DFT results

- YSc₂Hf₃Ir₆ in #71: SG4 volume 17.1 A^3/atom
- BaAgIn₄ in #63: r2SCAN meta-GGA 300 K resistivity of 8-nm-wide square nanowires from r2SCAN, corrected for spin-orbit interaction where applicable 52.7 micro-ohm cm, electron mean free time in the Drude model at 300 K 6.69 fs, phonon-limited resistivity at 77 K from the Ziman formula (r2SCAN, including any spin-orbit correction) 8.98 micro-ohm cm, ħω_p (r²SCAN) 4.35 eV, r2SCAN phonon-limited temperature coefficient of resistivity α at 300 K with any correction for spin-orbit coupling 0.338 % per K, resistivity along the most resistive direction divided by that along the least resistive (r²SCAN, any spin-orbit correction included) 1.43
- PbMnSn2Cl8 in P-1: r2SCAN+U+rVV10 distance between the nearest manganese and chlorine atoms 2.53 Å, distance between the nearest tin and chlorine atoms 2.62 Å, distance between the nearest lead and chlorine atoms 2.88 Å
- L12 PtNi₃, FM: BLYP+SOC electronic density of states near the Fermi level (within about 0.4 eV) 1.555 states/eV per atom, max. atomic spin moment ms 0.574 μ_B, maximum absolute m_orb over all atomic sites 0.087 μ_B
- Ag3PS4 in Pmn21, -2.4% uniaxial strain along [010]: PET-OMat-S+D3(BJ) (machine-learned potential) volume 20.5 A^3/atom; vs observed: unstrained Ag3PS4 (Pmn21): volume 21.32 Å³/atom (diffraction)
- La₃Mg₂Zn in #123: r2SCAN meta-GGA abs. cross section per particle volume (small sphere in water, 400–700 nm) 20 μm²/μm³, abs. cross section per particle volume (small sphere in water, 700–1350 nm) 4.9 μm²/μm³
- NaPO3 in P-1, interstitial Na: r2SCAN with HSE06 band edges (remark: further charges may be stable) N_unpaired (q = +1) 0.00, N_unpaired (q = 0) 1
- ScCu3Ga2 in P63/mmc: r2SCAN meta-GGA Fermi-level density of states 0.30 per eV per atom
- DyCuPb in #186, (10-12)-oriented surface, Cu-terminated, with Pb beneath and, on the other side, Pb-terminated, with Dy₂Cu beneath: r2SCAN meta-GGA average surface energy 1.13 J m⁻², mean direction-averaged surface stress (tensile positive) 1.1 N/m
- SbAsTe₃ in #12: r2SCAN+rVV10 calculated energy gap 0.26 eV
- C₂H₄K₂N₈O₂ in #14: r2SCAN+rVV10 elastic stiffness constant C11 30.9 GPa, elastic stiffness constant C12 29.8 GPa, elastic stiffness constant C13 17.9 GPa, elastic stiffness constant C22 61.0 GPa, elastic stiffness constant C23 22.6 GPa, elastic stiffness constant C33 56.7 GPa
- Ca₂AuGe₂ in #12: PET-MAD-S 1.6 (machine-learned potential) frequency of the lowest Γ-point optical mode (negative values denote imaginary frequencies) 50.00 cm⁻¹
- ceria (CeO₂) in #225: HSE06 hybrid DFT calculated energy gap 3.63 eV; vs observed: band gap 3.23 eV (fluorite, diffuse reflectance)
- PbUO₄ in #57, Bi_{Pb}: r2SCAN with HSE06 band edges (remark: further charges may be stable) zero-phonon line for hole capture in charge state 0 1.81 eV, Franck-Condon shift dFC for capture of a hole by a center of charge 0 0.68 eV, ⟨ħω⟩ (h⁺ capture, initial q = 0) 78 meV, lower bound on the Huang–Rhys factor S for hole capture in charge state 0 8.7, classical barrier for nonradiative hole capture in charge state 0 0.47 eV, PL band maximum ħω_max for radiative capture of a VBM hole in charge state 0 1.13 eV
- TaNi₂Te₂ in #62, V_{Ni}⁰, 4c site (0.1, 0.25, 0.19), under Ni-rich conditions: r2SCAN+rVV10 formation energy E_f 1.31 eV
- KNaSnF₆ in #149: r2SCAN meta-GGA mean Bader charge on potassium atoms 0.92 e, mean Bader charge on sodium atoms 0.91 e, mean Bader charge on tin atoms 2.83 e, mean Bader charge on fluorine atoms -0.78 e